Measured properties

- RhSn4 (P3121, Z = 3, single crystal, single-crystal X-ray diffraction): unit cell volume (experimental) 342.3 Å³
- CdAl2Se4 (spinel, Fd-3m, Z = 8, phase made at 4.5 GPa and 400 C): unit cell volume (experimental) 1249 Å³
- FeCuS2 (P-4m2, Z = 1, diffraction): unit cell volume (experimental) 72.13 Å³
- BiIn (PbO type, P4/nmm, 4 atoms per cell, neutron powder diffraction): unit cell volume (experimental) 120 Å³
- ZrFeCl6 (P-31c, 16 atoms per cell, diffraction): unit cell volume (experimental) 403.1 Å³
- Na3CuSnSe4 (P21/c, Z = 4, 293 K, diffraction): unit cell volume (experimental) 906.7 Å³
- ZnH14C4S2N6Cl2 (P212121, Z = 4, 293 K, diffraction): unit cell volume (experimental) 1305 Å³
- Mn5H8S3O16 (P21/m, 64 atoms per cell, 293 K, diffraction): unit cell volume (experimental) 695.2 Å³